Task: estimate the PET-OMAD-S (machine-learned potential) result for rhombohedral NaInO2 in R-3m.
Answer: standard entropy at 298.15 K 89.28 J/(mol K)

Q: What does DFT (PBEsol) give for B1 RbBr?
A: The mean linear thermal expansivity at 300 K is 38.67 ppm/°C, the mean Gruneisen parameter ⟨γ⟩ (300 K) is 1.576, the isobaric heat capacity at 300 K is 52.10 J/(mol K) and the standard entropy at 298.15 K is 108.20 J/(mol K).
Experimentally, it has a linear thermal expansion coefficient of 38.3 10⁻⁶/K (298 K), a Grüneisen parameter of 1.47 (300 K), a heat capacity of 53 J/(mol K) (298 K) and a standard entropy of 110 J/(mol K) (298 K).

Task: estimate the DFT (PBEsol) result for hcp Ti (pressure: 5 GPa).
Answer: lowest zone-center optical phonon frequency (negative if imaginary) 123.7 cm-1, mean linear thermal expansivity at 300 K 5.878 ppm/°C, mean Gruneisen parameter ⟨γ⟩ (300 K) 0.969, isobaric heat capacity at 300 K 24.05 J/(mol K) and standard entropy at 298.15 K 30.75 J/(mol K)
Experiment gives Ti (P63/mmc) at ambient pressure a Grüneisen parameter of 1.2. Experiment gives Ti (hexagonal, P63/mmc) at ambient pressure a linear thermal expansion coefficient of 8.2 10⁻⁶/K. Experiment gives Ti (α, P63/mmc) at ambient pressure a heat capacity of 25.02 J/(mol K) (298 K) and a standard entropy of 7.24 cal/(mol K) (298 K).

Task: estimate the PBEsol, harmonic result for orthorhombic In2S3 in Imm2 (element: In).
Answer: edge ratio ν_high/ν_low of the lowest-frequency vibrational band gap calculated with PBEsol (1 if no gap opens) 1.64, harmonic ZPVE at the GGA-PBEsol level 34.8 meV per atom, PBEsol vibrational entropy S_vib at 298 K 174.0 J/(mol K), harmonic Cv(298 K) from PBEsol 114.5 J/(mol K), average In vibrational frequency (PBEsol) 120 cm-1 and one-dimensional root mean square displacement of indium atoms at 298 K (PBEsol) 0.131 angstrom
Experimentally, In2S3 (I41/amd) has a heat capacity of 118 J/(mol K) (298.15 K, evaluated compilation). Experimentally, In2S3 (tetragonal, I41/amd) has a standard entropy of 159.6 J/(mol K) (powder, 298.15 K, integration of measured heat capacity).

Q: What does DFT (PBEsol) give for CuAu-ordered Ga0.5Al0.5N in P-4m2?
A: The lowest zone-center optical phonon frequency (negative if imaginary) is 251.5 cm-1, the mean linear thermal expansivity at 300 K is 3.416 ppm/°C, the mean Gruneisen parameter ⟨γ⟩ (300 K) is 0.796, the isobaric heat capacity at 300 K is 33.12 J/(mol K) and the standard entropy at 298.15 K is 26.82 J/(mol K).

Task: estimate the harmonic phonons (r²SCAN, with PBEsol's Born charges) result for K2LiCuF6 in Fm-3m.
Answer: ratio of upper to lower edge energy of the lowest-energy phonon gap with the r2SCAN meta-GGA (taken as 1 if gapless) 1.07, DFT-r2SCAN zero point energy 46.8 meV per atom, DFT (r2SCAN) vibrational entropy at T = 298 K 251 J/(mol K) and harmonic heat capacity at 298 K by r2SCAN 217 J/(mol K)

Q: What does PET-OMAD-S (machine-learned potential) give for cubic LiRuIn2 in Fm-3m?
A: The lowest zone-center optical phonon frequency (negative if imaginary) is 145.6 cm-1, the mean linear thermal expansivity at 300 K is 12.94 ppm/°C, the mean Gruneisen parameter ⟨γ⟩ (300 K) is 1.747, the isobaric heat capacity at 300 K is 94.32 J/(mol K) and the standard entropy at 298.15 K is 135.32 J/(mol K).

Q: What does PET-OMAD-S (machine-learned potential) give for Au (pressure: 4.5 GPa)?
A: The mean linear thermal expansivity at 300 K is 14.22 ppm/°C, the mean Gruneisen parameter ⟨γ⟩ (300 K) is 3.239, the isobaric heat capacity at 300 K is 25.47 J/(mol K) and the standard entropy at 298.15 K is 46.45 J/(mol K).
In the lab, Au (fcc, Fm-3m) at ambient pressure shows a linear thermal expansion coefficient of 14.16 10⁻⁶/K, a Grüneisen parameter of 3.03 (298 K, from expansion, compressibility and heat capacity), a heat capacity of 25.8 J/(mol K) (291 K) and a standard entropy of 47.4 J/(mol K) (298 K).